By experiment, one obtains for NiAl (B2 (CsCl type), Pm-3m, 2 atoms per cell, stoichiometric) a cell volume of 24.06 Å³.
Measurements on Tm3Sb (P42/n, Z = 8, 273 K, diffraction) yield a cell volume of 895.1 Å³.
By experiment, one obtains for Ag2MgGaF7 (Imma, Z = 4, powder) a cell volume of 567.9 Å³.
By experiment, one obtains for Nd5Fe2B6 (R-3m, hexagonal axes, Z = 3, diffraction) a cell volume of 627.6 Å³.
By experiment, one obtains for MgH8C4N2O6 (Pnna, Z = 4, 120 K, diffraction) a cell volume of 835.5 Å³.
Measurements on Cs (Im-3m, 2 atoms per cell, 5 K, diffraction) yield a cell volume of 220.9 Å³.
Measurements on Mn3Rh (Pm-3m, 4 atoms per cell, powder XRD at ambient conditions) yield a cell volume of 55.52 Å³.
By experiment, one obtains for W2C (P-3m1, Z = 1) a cell volume of 36.78 Å³.
Measurements on C4H2ClN (C2/c, 64 atoms per cell, 120 K, diffraction) yield a cell volume of 784 Å³.
Measurements on Rb2P3 (Fmmm, 40 atoms per cell, diffraction) yield a cell volume of 1271 Å³.
Measurements on Mg3P2 (cI80, Ia-3, Z = 16) yield a cell volume of 1728 Å³.
Measurements on Hf6CoBi2 (P-62m, Z = 1, polycrystal, powder XRD) yield a cell volume of 190 Å³.
Measurements on Gd2Mo3O12 (C2/c, Z = 4, 300 K, diffraction) yield a cell volume of 934.5 Å³.
Measurements on VH6C2SeNO5 (P21/c, 64 atoms per cell, 100 K, diffraction) yield a cell volume of 597.7 Å³.
By experiment, one obtains for Tl (β, cI2, Im-3m, 2 atoms per cell) a cell volume of 58.5 Å³.
Measurements on Zn2AsHO5 (Pnnm, Z = 4, diffraction) yield a cell volume of 427.8 Å³.